Simulation summary

formula; space group; case; method; remark; result; experimental value
CdHg2MgSe4; I-42m, no. 121; -; r²SCAN+SOC; The undoped crystal's own electrons and holes change the coefficient by 10 μV/K or more up to 10¹⁸ per cm³ at 600 K and up to 10¹⁹ at 900 K, and the second set's often at heavier doping and lower temperature too. Those values, of which some even have their sign reversed, hang on the gap, and on giving electrons and holes the same relaxation time. r2SCAN usually makes a gap too narrow. HSE06 gives these bands a gap of 1.03 eV; "intrinsic σ/τ along the a axis at 600 K 0.013 ×10¹⁸ per Ω m s; intrinsic σ/τ along the a axis at 900 K 0.16 ×10¹⁸ per Ω m s; σ_cc/τ at zero doping and T = 600 K 0.012 ×10¹⁸ per Ω m s; σ_cc/τ at zero doping and T = 900 K 0.15 ×10¹⁸ per Ω m s"; -
Ga4Ni2CoLa; R-3m, no. 166; -; r²SCAN; -; "orbital-resolved DOS at E_F for La 5d (eV⁻¹ per La atom) 0.73; orbital-resolved DOS at E_F for La 4f (eV⁻¹ per La atom) 0.12; orbital-resolved DOS at E_F for Co 3d (eV⁻¹ per Co atom) 0.70; orbital-resolved DOS at E_F for Ni 3d (eV⁻¹ per Ni atom) 0.46; orbital-resolved DOS at E_F for Ga 4s (eV⁻¹ per Ga atom) 0.033; orbital-resolved DOS at E_F for Ga 4p (eV⁻¹ per Ga atom) 0.25"; -
Mo2La2O7; Pnnm, no. 58; -; r²SCAN+U; -; average volume per atom 13.4 Å^3/atom; volume = 13.05 Å³/atom (diffraction)
Lu2Cu(SO4)2(TeO3)2; P-1; (01-1) surface, ending in O over O, half a plane of S, O, O and Lu; r²SCAN; -; vertical relaxation of surface oxygen (negative towards the centre of the slab) 0.01 angstrom; -
Cu2Sb(101) surface; P4/nmm, no. 129; outermost layer Cu, subsurface Cu and Sb; r²SCAN; -; vacuum work function 4.32 eV; -
Cs6AgBr5; C2/m; -; HSE; -; "calculated direct band gap 3.14 eV; calculated energy gap including spin-orbit interaction 3.10 eV"; -
Pb2Cu(BO3)2; P21/c; at 300 K; r²SCAN; -; "cubic-to-harmonic force ratio in percent at classical thermal displacements 14; 4ph percentage of the scattering rate of heat-carrying modes 15; coherence contribution to lattice thermal conductivity in percent 23"; -
In3Co; P4_2/mnm, no. 136; n-type carriers; r²SCAN+SOC; The undoped crystal's own electrons and holes change the coefficient by 10 μV/K or more up to 10²¹ per cm³ at 300 K, up to 10²¹ at 600 K and up to 10²¹ at 900 K, and the second set's often at heavier doping and lower temperature too. Those values hang on the overlap, and on giving electrons and holes the same relaxation time; "peak relaxation-time-normalized power factor at 300 K 1.2 ×10¹⁰ W/(m K² s); peak relaxation-time-normalized power factor at 600 K 9.9 ×10¹⁰ W/(m K² s); peak relaxation-time-normalized power factor at 900 K 28 ×10¹⁰ W/(m K² s)"; -
Al3MgY2; P6_3/mmc, no. 194; -; r²SCAN; -; maximum ρλ over the transport axes 18.2 ×10⁻¹⁶ Ω m²; -
AgF; Pm-3m; (111) surface, ending in half a plane of Ag over F; r²SCAN; -; surface energy σ 0.52 J m⁻²; -
ZrTe2/single-layer SnO; -; -; r²SCAN+rVV10; -; "energy per unit area to separate the interface into unrelaxed slabs 0.218 J m⁻²; height of the monolayer above the substrate surface 3.69 angstrom; work function Φ of the contact 5.02 eV; shift of the vacuum level caused by the 2D overlayer -0.183 eV"; -
Cu2CeLaO2Te2; P4mm, no. 99; -; r²SCAN; -; energy offset ΔE to the next same-spin valence band 0.63 eV; -
Zn2Cd2TeSe3; C2, no. 5; -; HSE; -; calculated direct band gap 1.78 eV; -
Cu11Ir; C2/m, no. 12; -; GGA-PBEsol; -; formation energy from the elements 0.04 eV per atom; -
Ga2Rb3F9; P6_3/mmc, no. 194; -; r²SCAN; -; "n-type DOS effective mass 0.60 m₀; effective conduction band density of states (300 K) 1.2e+19 per cm³; energy of the next conduction band above the lowest one 0.39 eV; hole eff. mass 12 m₀; hole density-of-states effective mass 23 m₀; effective valence band density of states (300 K) 2.8e+21 per cm³"; -
RbMgC2O6; C2/c, no. 15; -; r²SCAN; -; "plasma energy 0.25 eV; v_F,rms 0.68 ×10⁵ m/s; bulk resistivity × electron mean free path 614 ×10⁻¹⁶ Ω m²; lowest free-carrier plasma energy 0.13 eV; largest principal plasma frequency 0.29 eV; figure of merit ρλ along the optimal transport axis 462 ×10⁻¹⁶ Ω m²"; -
Ru2Ca2O7; Fd-3m, no. 227; -; r²SCAN shifted to the HSE06 gap; -; "long-wavelength index of refraction 3.28; electronic contribution to the dielectric constant 10.8; RI at 589 nm 3.64; lowest photon energy with direct absorption coefficient α_dir ≥ 1 μm⁻¹ 0.91 eV; calculated absorption onset relative to the band gap 0.07 eV; lowest photon energy with direct absorption coefficient α_dir ≥ 10 μm⁻¹ 1.54 eV"; -
Rh3Nb2MgSb3; Cc, no. 9; recoil-free γ-ray resonance absorption by antimony-121; r²SCAN; -; average Mössbauer isomer shift (IS) referenced to InSb 2.47 mm/s; -
GeSi5; I-4m2; temperature: 300; r²SCAN+rVV10; -; "max. principal κ_L (300 K, BTE, r2SCAN) 74.78 W/(m·K); direction-averaged phonon thermal conductivity of the isotopically pure crystal at 300 K from the Boltzmann transport equation with r2SCAN 74.02 W/(m·K); four-phonon scattering rate of heat-carrying phonons normalized to their total rate at 300 K (Boltzmann equation, r2SCAN functional) 5.0 %; mean free path above which phonons carry half of the heat at 300 K (Boltzmann transport, r²SCAN) 475.7 nm; r2SCAN-BTE κ_l ∥ a at 300 K 74.78 W/(m·K); lattice thermal conductivity along the b axis at 300 K (BTE, r2SCAN) 74.78 W/(m·K)"; -
benitoite-type BaSi4O9; -; Fe-for-Si substitution, site 2c at 1/3 2/3 0; r²SCAN with HSE06 band edges; -; "zero-phonon line energy E_ZPL for capture of an electron by the defect with charge +1 4.80 eV; relaxation energy for electron capture in charge state +1 0.75 eV; mean phonon energy E_ph for capture of an electron by the +1 charge state 106 meV; lower-bound Huang-Rhys factor for capture of an electron by the defect with charge +1 7.1; classical nonradiative multiphonon (NMP) barrier for electron capture in charge state +1 5.45 eV; peak photon energy emitted if electron capture by the +1 charge state is radiative 4.05 eV"; -
TiZr3Hf5; P6_3/mcm, no. 193; -; r²SCAN; -; formation energy from the elements 0.04 eV per atom; -
cubic HfO2(111) on TiO2(100) (P4_2/mnm); -; -; r²SCAN+rVV10 with HSE06 band edges; -; "valence band discontinuity ΔE_v (positive if higher in the film) -0.221 eV; conduction band discontinuity ΔE_c (positive if higher in the film) 1.84 eV"; -
InGa5As6; P31m; -3% uniaxial strain along [11-20]; GGA-PBEsol; -; lowest optical phonon frequency at Γ (imaginary shown as negative) 48.47 cm-1; -
SiO2; Ama2, no. 40; -; rigid-ion Morse (force field); doubtful; average volume per atom 17.0 Å^3/atom; SiO2 (P3121): volume = 12.56 Å³/atom (diffraction)